{"formula": "Cs4TeI2", "sg": "I4/mmm", "xc": "r2SCAN+rVV10", "compression modulus [GPa]": 12}
{"formula": "hcp Zn", "sg": "P63/mmc", "experiment": "bulk modulus = 59.8 GPa (hcp, isothermal)", "xc": "SCAN", "compression modulus [GPa]": 79}
{"formula": "A15 Nb3Ga", "experiment": "bulk modulus = 198 GPa (powder)", "xc": "DFT-r2SCAN", "compression modulus [GPa]": 171}
{"formula": "Na4BiInO6", "sg": "No. 5", "xc": "DFT-r2SCAN", "compression modulus [GPa]": 82}
{"formula": "Fe3Al", "sg": "No. 71", "experiment": "Fe3Al (Fm-3m): bulk modulus = 147 GPa (sound velocities)", "xc": "DFT-r2SCAN", "compression modulus [GPa]": 158}
{"formula": "Tb4Co3Ga16", "sg": "No. 123", "xc": "DFT-r2SCAN", "compression modulus [GPa]": 98}
{"formula": "IrCu", "sg": "No. 141", "xc": "PET-OMat-S (machine-learned potential)", "compression modulus [GPa]": 233}
{"formula": "Ca2GeAs2", "sg": "No. 14", "xc": "DFT-r2SCAN", "compression modulus [GPa]": 47}